Calculations on Sr2InZrO6 (P2_1/c) with r²SCAN yield a mean net atomic charge of Sr from Bader analysis of 1.63 e, a mean net atomic charge of In from Bader analysis of 1.97 e, a mean net atomic charge of Zr from Bader analysis of 2.62 e and a mean net atomic charge of O from Bader analysis of -1.31 e. With r²SCAN, we obtain for ScGeSbO6 (P4_2nm) a phonon free energy at 50 K of 76 meV atom⁻¹, a phonon free energy at 100 K of 75 meV atom⁻¹, a phonon free energy at 200 K of 69 meV atom⁻¹, a phonon free energy at 298 K of 57 meV atom⁻¹, a phonon free energy at 600 K of -16 meV atom⁻¹ and a phonon free energy at 1000 K of -167 meV atom⁻¹. With r²SCAN + spin-orbit coupling, we obtain for 4H-ZnSe (P6_3mc) a SOC-induced split-off energy of the valence band of 0.37 eV, a valence-band spin splitting of 0.00 meV and an energy separation of the spin-split conduction bands of 0.00 meV. Calculations on FeNi3Zn2 (P4/mmm) with r²SCAN yield a L* of 81, a CIELAB red-green coordinate a* of 2, a CIELAB b* of 5 and a chroma (C*ab) of 5. Calculations on CuClF10 (P2_1/c) with r²SCAN+rVV10 yield an elastic stiffness constant C46 of -1.8 GPa. With r²SCAN+rVV10, we obtain for CdAl4Sb4S (R3m) (T = 600 K) an a-axis κph within one 100 nm crystallite of 4.2 W m⁻¹ K⁻¹, a lattice contribution to the thermal conductivity along b within one grain of size 100 nm of 4.2 W m⁻¹ K⁻¹ and a κL along c in a single 100 nm grain of 1.5 W m⁻¹ K⁻¹. Calculations on Ni4ZnSb (C2/m) with PBEsol yield a ΔEf of -0.12 eV per atom. Calculations on LiCe4S5 (I4/m) with r²SCAN yield a dNN(Li–S) of 2.81 Å and a dNN(Ce–S) of 2.87 Å. With r²SCAN, we obtain for RaIrF6 (R-3m) a V/N of 15.6 A^3/atom. With r²SCAN+U, we obtain for CoAl4B2O10 (P2_1/c) an average atomic basin volume of cobalt from Bader analysis of 8.7 Å³, an average atomic basin volume of aluminum from Bader analysis of 3.2 Å³, an average atomic basin volume of boron from Bader analysis of 1.2 Å³ and an average atomic basin volume of oxygen from Bader analysis of 11.8 Å³. Calculations on TiNbMo2 (Fm-3m) with LDA yield a density of electronic states g(E) within roughly 0.2 eV on either side of the Fermi level of 1.042 states/eV per atom and an average band velocity magnitude at EF of 5.274 10⁵ m/s. Calculations on BaCu2V2O8 (P-1) with r²SCAN yield a V/N of 13.0 A^3/atom. Measurements on BaCu2V2O8 (I-42d) find a volume of 12.72 Å³/atom (diffraction). With r²SCAN+rVV10 with HSE06 band edges, we obtain for a sulfur antisite on the selenium site (S_Se) in Bi4Se3S3 (Pmc2_1) (Wyckoff position 2a (0, 0.38, 0.54)) (remark: further charges may be stable) a charge-state transition level (0/+2) referenced to the VBM of 0.38 eV and a charge-state transition level (0/+2) under the CBM of 1.30 eV. With r²SCAN+rVV10, we obtain for amorphous Zr75Ba25 oxynitride with 13% N (remark: a learned potential made the glass; this method failed its lab check; its conductivities tend to be low) an Allen–Feldman κ at 600 K of 0.859 W m⁻¹ K⁻¹. Calculations on Y2ScCu2 (P4/mbm) with r²SCAN yield a Vzz at the Y nucleus of 2.25 ×10²¹ V/m², an yttrium electric field gradient (EFG) asymmetry parameter of 0.81, a Vzz at the Sc nucleus of 1.27 ×10²¹ V/m², a scandium electric field gradient (EFG) asymmetry parameter of 0.00, a Sc quadrupolar coupling magnitude of 6.77 MHz and a highest nuclear quadrupole resonance frequency of scandium of 1.45 MHz. Calculations on Cu3AsSeS3 (Ama2) with MACE-MPA-0 (machine-learned potential) yield a V/N of 19.4 A^3/atom. Calculations on chalcopyrite CuInSe2 (I-42d) with HSE06 + spin-orbit coupling yield a largest eigenvalue of the hole effective mass tensor of 0.76 m0, a valence-band density-of-states effective mass of 0.84 m0 and a valence-band effective DOS at 300 K of 1.9e+19 cm⁻³. In experiments on it, the hole mass is 0.71 m_e (chalcopyrite, 300 K). With r²SCAN+U and HSE06, we obtain for BaMn(CO3)F2 (P63/m) a band center of the strongest IR absorption of 1461 cm-1, an integrated intensity of the strongest infrared absorption band of 2765 km/mol, a combined IR intensity of all vibrational modes of 4235 km/mol and a frequency of the highest polar LO mode of 1543 cm-1. Calculations on Hf2NbFe5B2 (P4/mbm) with r²SCAN yield a calculated band gap with SOC of 0.00 eV. Calculations on NiGeTe4 (P2/m) with r²SCAN+rVV10 yield a small-sphere absorption in water over the 400–700 nm range of 18 μm²/μm³ and a small-sphere absorption in water over the 700–1350 nm range of 4.8 μm²/μm³. With r²SCAN with HSE06 band edges, we obtain for an interstitial nickel atom (Ni_i) in 3C-SiC (remark: further charges may be stable) a ZPL (e⁻ capture at q = +1) of 1.54 eV, a structural relaxation energy after a defect of charge +1 captures an electron of 0.21 eV, an average vibrational quantum for electron capture by a centre of charge +1 of 94 meV, a lower bound on the HR factor for electron capture at charge +1 of 2.2 and a classical energy barrier to non-radiative electron capture by the defect in charge state +1 of 2.13 eV. With r²SCAN+rVV10, we obtain for Cs2MgHgI6 (P1) a dNN(Mg–I) of 2.68 Å, a dNN(Hg–I) of 2.73 Å and a dNN(Cs–I) of 3.80 Å. Calculations on Pd5CuGe (C2/c) with r²SCAN yield a worst-axis resistivity scaling figure of merit ρ0 × λ of 21.7 ×10⁻¹⁶ Ω m². Calculations on YMgSn (I4/mmm) with r²SCAN yield a Vzz at the Sn nucleus of 6.48 ×10²¹ V/m² and a tin electric field gradient (EFG) asymmetry parameter of 0.00.